Ca2Pd3AuSn4 (space group P-4m2) was studied in r2SCAN meta-GGA, where its unscreened plasma energy of free electrons equals 5.16 eV, its least unscreened plasma energy over polarisations equals 3.73 eV, its lowest plasmon equals 11.83 eV, its plasmonic quality −ε1/ε2 at 633 nm equals 1.1, its sunlight absorbed by an opaque piece equals 32 % and its daylight through a 10 nm film equals 44 %.
CaMg$_{2}$Bi$_{2}$ (space group P-3m1, no. 164) was studied in r2SCAN+rVV10, where its nearest neighbours (Mg–Bi) equals 2.91 Å and its nearest neighbours (Ca–Bi) equals 3.30 Å.
IrPtSn$_{4}$ (space group P4/mmm, no. 123) was studied in r2SCAN meta-GGA, where its volume equals 21.9 Å³/atom.
Within GFN1-xTB (tight binding), Pb4SSe2Te (space group F222) (+3% biaxial strain in the (110) plane) is found to have a volume of 27.4 Å³/atom.
Bi$_{2}$SeO$_{6}$ (space group Ccce, no. 68) was studied in DFT (PBEsol), where its onset of strong absorption (10 per μm) equals 3.276 eV, its reflectance at 589 nm equals 20.43 %, its refractive index at 589 nm equals 2.650, its extinction coefficient at 589 nm equals 0.000, its refractive index at 193 nm equals 2.221 and its extinction coefficient at 193 nm equals 1.593.
Within optB86b-vdW, RbSb (space group P212121) is found to have a volume of 41.9 Å³/atom. Experiment gives it a volume of 42.17 Å³/atom (diffraction).
Al$_{6}$P$_{2}$AsSb$_{3}$ (space group P3m1, no. 156) (same cell size and shape as Ga$_{6}$P$_{2}$AsSb$_{3}$) was studied in AM05, where its calculated band gap equals 0.29 eV.
Within r2SCAN + spin-orbit coupling, p-type transport in SrSnF$_{4}$ (space group P4/nmm, no. 129) is found to have a highest power factor over relaxation time (300 K) of 22 ×10¹⁰ W/(m K² s), a highest power factor over relaxation time (600 K) of 33 ×10¹⁰ W/(m K² s) and a highest power factor over relaxation time (900 K) of 39 ×10¹⁰ W/(m K² s).
Rb$_{3}$TlTe$_{2}$ (space group Ibam, no. 72) was studied in r2SCAN+rVV10, where its energy above hull equals 38 meV/atom, its cohesive energy equals 2.60 eV/atom, its density equals 4.61 g/cm³ and its formation energy with spin-orbit coupling equals -0.942 eV/atom.
Within r2SCAN+rVV10, Eu4Bi3 (space group I-43d) is found to have a bulk modulus of 40 GPa.
Within EAM (force field), WPtNi$_{2}$Al$_{4}$ (space group R3m, no. 160) (remark: without LO-TO splitting) is found to have a highest zone-center phonon frequency of 286 cm-1.
RbSr3Br7 (space group C2/m) was studied in r2SCAN+rVV10, where its calculated band gap equals 4.52 eV.
Se on P's site in B6P (space group R-3m) was studied in r2SCAN with HSE06 band edges (remark: further charges may be stable), where its transition level above valence band (+1/0) equals 2.10 eV and its transition level below conduction band (+1/0) equals 1.12 eV.
KAgHgSe$_{2}$ (space group C2/m, no. 12) was studied in r2SCAN+rVV10, where its energy above hull equals 37 meV/atom, its cohesive energy equals 2.63 eV/atom, its density equals 6.08 g/cm³ and its formation energy with spin-orbit coupling equals -0.587 eV/atom.
Within r2SCAN+rVV10, P-3m1 Ta2C(01-11) on I-42d MgGeAs2(100) (remark: this method failed a lab check: work of separation) is found to have a work of separation of 2.33 J/m².
KAsSeS (space group Cc) was studied in r2SCAN+rVV10, where its distance to the next valence band equals 0.10 eV.
Within r2SCAN meta-GGA, a substitutional selenium impurity at the nickel site (SeNi) in wolframite-type NiMoO$_{4}$ (on 1 of 4 sublattice sites) (remark: not the ground state) is found to have a lattice constant a of 4.573 Å, a lattice constant b of 5.754 Å, a lattice constant c of 4.977 Å, a mean distance from the doped site to its 6 nearest neighbours of 2.123 Å and a change in volume per atom of 4.060 %.
Within HSE06 hybrid DFT, SrInI3 (space group Cmcm) is found to have a calculated least direct gap of 3.71 eV, a calculated band gap with spin-orbit coupling of 3.37 eV and a calculated least direct gap with spin-orbit coupling of 3.57 eV.
Within r2SCAN meta-GGA, Rb4NaMg3F12 (space group Im-3m) is found to have a field gradient's asymmetry (Mg) of 0.00, a quadrupole coupling size (Mg) of 11.1 MHz and a highest NQR line (Mg) of 3.33 MHz.
Within r2SCAN+U, KCuAlF$_{6}$ (space group Pnma, no. 62) is found to have a formation energy of -3.08 eV/atom.
C$_{6}$H$_{6}$AlIO$_{2}$ (space group P-1, no. 2) was studied in rVV10 (remark: without LO-TO splitting), where its highest zone-center phonon frequency equals 3247 cm-1.
Within r2SCAN meta-GGA, SrMn2P2 (space group I4/mmm) (at 600 K) is found to have a median free path (heat carriers) of 7.5 nm, a median speed (heat carriers) of 2.5 km/s and a median lifetime (heat carriers) of 3.1 ps.
Within HSE06 hybrid DFT, NiMnSnTe$_{3}$ (space group Cmcm, no. 63) is found to have a calculated band gap of 0.00 eV.
Zn$_{2}$Ga$_{8}$Sn (space group Cmmm, no. 65) was studied in r2SCAN meta-GGA, where its states at the Fermi level equals 0.36 per eV per atom.
P$_{2}$SeO$_{7}$ (space group Pa-3, no. 205) was studied in r2SCAN meta-GGA, where its mean Bader basin volume (P) equals 2.9 Å³, its mean Bader basin volume (Se) equals 10.1 Å³ and its mean Bader basin volume (O) equals 16.9 Å³.
Y2CrO6 (space group C2/c) (at 300 K) was studied in r2SCAN meta-GGA, where its cubic forces at classical thermal displacements percent of harmonic equals 14, its four phonon percent of heat carrying phonons scattering equals 24 and its tunnelling percent of conductivity equals 31.
Within r2SCAN meta-GGA, RbLi₂SbBr₆ (space group R-3) (remark: doubtful) is found to have a hole mass (harmonic mean over directions) of 2.991 m_e.
Rb$_{3}$AlO$_{3}$ (space group C2/m, no. 12) was studied in r2SCAN meta-GGA, where its r2SCAN gap without the coupling equals 3.42 eV.
Ba2RuRhGe2 (space group P-4m2) was studied in PBEsol+DMFT, where its largest lasting moment of a d shell in the paramagnet equals 0.046 μB, its largest instantaneous moment of a d shell equals 1.430 μB and its mass enhancement of the quasiparticles equals 1.043.
Within r2SCAN meta-GGA, Pd$_{2}$Cu (space group I4/mmm, no. 139) is found to have a plasma frequency of 6.26 eV, a rms Fermi velocity of 4.66 ×10⁵ m/s, a resistivity times mean free path of 7.73 ×10⁻¹⁶ Ω m², a lowest plasma frequency of 5.70 eV, a highest plasma frequency of 6.53 eV and a resistivity times mean free path along best axis of 6.86 ×10⁻¹⁶ Ω m².
Within MACE-MPA-0 (machine-learned potential), LiLa$_{2}$O$_{3}$H (space group Immm, no. 71) is found to have a formation energy of -2.69 eV/atom.
Within r2SCAN meta-GGA, Ba$_{3}$Ru$_{4}$Ga$_{4}$ (space group I-43m, no. 217) is found to have a nearest neighbours (Ru–Ga) of 2.56 Å and a nearest neighbours (Ba–Ga) of 3.25 Å.